compound; symmetry; case; experimental value; method; remark; result
Mn2Na2O5; P-1, #2; -; -; r2SCAN+U; -; mass per unit volume 4.10 g/cc
Tl6SiGeF14; Cmmm, #65; (100) in-plane biaxial strain of +2.4%, no out-of-plane cell relaxation; -; r2SCAN; doubtful; orientationally averaged effective hole mass (harmonic average) 1.234 m_0
ZrNiSb; Pnma; -; -; r2SCAN with the coupling to phonons; -; linear specific heat coefficient at the r2SCAN level 4.36 mJ/(mol K²)
Rb3FeF6; Fm-3m; -; -; HSE06; -; "lowering of the HSE06 energy gap when all spins are set parallel 0.01 eV; HSE06 band gap in the ferromagnetic state 5.23 eV"
PbNaF3; P6322, #182; -; -; PBEsol; -; volume 16.7 A^3/atom
BaPb2O3; Cm; -; -; r2SCAN+rVV10; -; calculated minimum direct energy gap 1.75 eV
ZnSiN2 (zinc silicon nitride); P3m1, #156; (11-20) surface plane, t_film = 13.8 Å; -; PBE; -; surface ionization potential (IP) 4.95 eV
Ga5PAs4; R3m, #160; -; -; PBE; -; average electron effective mass 0.03 m_0
diaspore (aluminum oxyhydroxide); Pnma, #62; -; density 3.44 g/cm³ (diaspore, printed as specific gravity); r2SCAN; -; "mass per unit volume 3.40 g/cc; E_hull (compound itself excluded from the hull) -22 meV atom⁻¹"
Cu(OH)F (copper hydroxyfluoride); P21, #4; -; -; r2SCAN+rVV10; -; ferromagnetic stabilization energy relative to the lowest competing magnetic order -38 meV per magnetic atom
AlN (aluminum nitride); -; +2.4% biaxial strain parallel to (0001); unstrained AlN (wurtzite, P63mc): band gap 6.2 eV (298 K); r2SCAN+D4; -; calculated energy band gap 4.49 eV
TaVC2; P-6m2, #187; -; -; MACE-MPA-0 (machine-learned potential); -; "Hill-averaged shear modulus G_H 60.14 GPa; Young's modulus E in the Hill approximation 164.5 GPa; elastic constant C11 236.3 GPa; elastic constant C12 208.2 GPa; elastic constant C13 112.9 GPa; elastic constant C33 577.9 GPa"
L12 scandium trialuminide; -; -; -; PBEsol; doubtful; average electron speed at the Fermi level 7.532 10⁵ m/s
FeMoO4 (iron(II) molybdate); Cmmm, #65; -; FeMoO4 (β (MnMoO4 type, monoclinic), C2/m): density 4.368 g/cm³ (X-ray density); r2SCAN+U; -; "mass per unit volume 5.50 g/cc; E_hull (compound itself excluded from the hull) -1 meV atom⁻¹"
Fe3AsO6; P1; -; -; r2SCAN; the magnetic order is undecided; net spin moment 0.00 μB/atom
In2GaAlO6; Cm; +3% biaxial strain in the (001) plane; -; PBEsol; -; "unit-cell parameter a 12.50 Å; lattice constant b 3.221 Å; unit-cell edge length c 6.262 Å; mass per unit volume 5.814 g/cc; average nearest-neighbor distance 1.953 Å; minimum distance from In to its nearest neighbors 2.005 Å"
chalcopyrite zinc tin phosphide; -; -; -; PBEsol; -; "Hill-averaged shear modulus G_H 40.68 GPa; Young's modulus E in the Hill approximation 102.9 GPa; elastic constant C11 108.1 GPa; elastic constant C12 55.02 GPa; elastic constant C13 54.83 GPa"
FeOCl-type zirconium nitride iodide; -; -; density 5.31 g/cm³ (FeOCl type, X-ray density, X-ray powder diffraction); r2SCAN+rVV10; -; "mass per unit volume 5.30 g/cc; E_hull (compound itself excluded from the hull) -130 meV atom⁻¹; E_coh 5.74 eV per atom"
C6O2Cl6; C2/c, #15; -; -; r2SCAN+D4; -; mass per unit volume 1.99 g/cc
GaAg2Te2I; I-4m2, #119; element: Ag; -; a learned potential, harmonic, on a structure that the potential relaxed and DFT didn't; -; "lowest Γ-point optical phonon frequency from a machine-learned potential (negative if imaginary) 23 cm^-1; highest zone-centre mode wavenumber from an ML force field neglecting LO/TO splitting 234 cm^-1; lowest phonon frequency at cell-doubling wavevectors from a machine-learning potential (negative if imaginary) 14 cm^-1; frequency of the most unstable phonon mode with a machine-learned interatomic potential (negative, or 0 if all modes are stable) 0 cm^-1; highest phonon frequency from a machine-learned interatomic potential 239 cm^-1; average vibrational frequency calculated with a machine-learned force field 105 cm^-1"
La4Ge3; I-43d, #220; -; -; a learned potential, quasi-harmonic to first order, on a structure that the potential relaxed and DFT didn't; -; "α_L (directional avg., 300 K, ML potential) 8.6 ppm/°C; average linear CTE (300–1000 K, MLIP) 8.8 ppm/°C; Grüneisen γ (300 K, ML potential) 1.08; thermal pressure coefficient αK_T at room temperature (MLIP) 1.50 MPa/K; MLIP-predicted coefficient of thermal expansion α_a at room temperature 8.6 ppm/°C; linear thermal expansivity parallel to b at room temperature (machine-learned force field) 8.6 ppm/°C"
TiNiBa2S4; Fddd, #70; -; -; PBE; -; net spin moment 0.00 μB/atom
PtRbF3; Pm-3m, #221; -; -; r2SCAN; -; "largest atom-resolved magnetic moment 1.06 μB; J_s 0.00 T; ferromagnetic stabilization energy relative to the lowest competing magnetic order -247.3 meV per magnetic atom"
Ca2Tl3Bi3; Pmmm; -; -; r2SCAN+rVV10; -; net spin moment 0.00 μB/atom
BiCaK; Pnma, #62; -; -; r2SCAN+rVV10; -; bulk elastic modulus 24 GPa
NdLiO2; P4/mmm, #123; -; -; r2SCAN; -; formation energy -2.87 eV per atom
SnHfS3; Pnma, #62; -; volume 23.42 Å³/atom (diffraction); r2SCAN; -; volume 24.7 A^3/atom
mercury in a 400 nm thick film of Ga17In19N36 with a doping level of 1×10^18 cm^-3; -; -; -; HSE06 multiphonon and radiative capture in SRH statistics; -; log10 of the Shockley–Read–Hall lifetime -8.50 s
AlZnCsF6; Imma, #74; -; -; HSE06; -; calculated energy band gap 7.56 eV
CuTiSi2; P4/nmm, #129; -; -; r2SCAN; -; "modulus of rigidity (G) 99 GPa; E-modulus 241 GPa"
SiSn; Imm2, #44; -; -; PBE; -; calculated energy band gap 0.00 eV
Al2CuCo; Fm-3m, #225; -; -; r2SCAN; -; "lowest zone-centre optic mode frequency (negative when imaginary) 165.4 cm^-1; electron-phonon mass enhancement parameter λ 0.355; electron mean free path (EMFP) at room temperature 10.88 nm"